| compound | space group | system | theory | remark | result | experimental value |
|---|---|---|---|---|---|---|
| Cu3InTiTe4 | P2_1/m, monoclinic | V_Te defect, at (0.53, 0.25, 0.53), Wyckoff 2e, for the growth condition that minimizes the defect's E_f | r2SCAN+rVV10 with HSE06 band edges | By its imaginary polar vibration the perfect crystal would distort at 0 K, and these numbers are for the undistorted form | formation energy with Fermi level at valence band top (charge +1) 1.05 eV; formation energy with Fermi level at valence band top (charge 0) 1.87 eV; formation energy with Fermi level at valence band top (charge -2) 4.08 eV | - |
| PtCuAl2 | I4/mmm, tetragonal | - | rVV10 | - | density of states within about 0.2 eV of the Fermi level 0.223 states/eV per atom; mean Fermi velocity 11.24 10⁵ m/s | - |
| SrGeMoO5 | C2/c, monoclinic | - | r2SCAN+U | - | field gradient Vzz (Sr) 9.72 ×10²¹ V/m²; field gradient's asymmetry (Sr) 0.03; quadrupole coupling size (Sr) 71.7 MHz; highest NQR line (Sr) 11.9 MHz; field gradient Vzz (Ge) 1.98 ×10²¹ V/m²; field gradient's asymmetry (Ge) 0.08 | - |
| MnIn6Cl8 | R-3, rhombohedral | - | r2SCAN+U+rVV10 | - | electron density of states mass 5.1 m_e; effective density of conduction states at 300 K 2.9e+20 per cm³; distance to the next conduction band of its spin 0.05 eV; hole mass 2.3 m_e; hole density of states mass 6.4 m_e; effective density of valence states at 300 K 4.1e+20 per cm³ | - |
| TaCoAu | Cmcm, orthorhombic | - | r2SCAN+SOC | - | magnetic anisotropy constant 1.77 MJ/m³; magnetic anisotropy energy 0.50 meV per magnetic atom | - |
| SrCa2VF8 | P2/m | - | r2SCAN+U | - | mean electron effective mass 0.60 electron masses | - |
| 3R-MoSe2 | R3m | -3% uniaxial strain along [11-20], other dimensions held | r2SCAN+D3(BJ) | without LO-TO splitting | highest zone-center phonon frequency 358 cm⁻¹ | MoSe2 (2H, P63/mmc): highest zone-centre phonon 353 cm⁻¹ (few layers, film, 2 layers, 300 K, confocal Raman) |
| TlYIn2O6 | R3, rhombohedral | - | r²SCAN | - | energy above hull 41 meV/atom; cohesive energy 4.85 eV/atom; density 7.59 g/cm³; formation energy with spin-orbit coupling -2.037 eV/atom | - |
| CsSmCdTe3 | Cmcm, orthorhombic | - | r2SCAN+rVV10 | 4f levels left out | gap slope with pressure -107 meV/GPa; calculated gap slope with log volume 2.15 eV; calculated least direct gap slope with log volume 1.04 eV; hydrostatic bulk modulus 20.0 GPa | - |
| Ca5YMg4 | Pmmm, orthorhombic | - | r²SCAN | metallic, and in good metals electrons carry most of the heat | bulk over shear modulus 1.73; longitudinal sound speed 4.90 km/s; transverse sound speed 2.80 km/s; mean sound speed 3.11 km/s; Debye temperature 289 K; minimum lattice thermal conductivity 0.57 W/(m K) | - |
| Cs2KNaTe2 | Ibam, orthorhombic | - | r2SCAN+rVV10 shifted to the HSE06 gap | - | onset of direct absorption at 1 per μm 3.02 eV; calculated onset above band gap 0.13 eV; onset of direct absorption at 10 per μm 3.55 eV; direct absorption at 589 nm 0.00 per μm; efficiency of an ideal solar cell 0.5 μm thick by direct absorption 4.1 % | - |
| Rh2CuSi | Fm-3m, cubic | - | r²SCAN | - | absorption of a small sphere in water (400 to 700 nm) 17 μm²/μm³; absorption of a small sphere in water (700 to 1350 nm) 5.7 μm²/μm³ | - |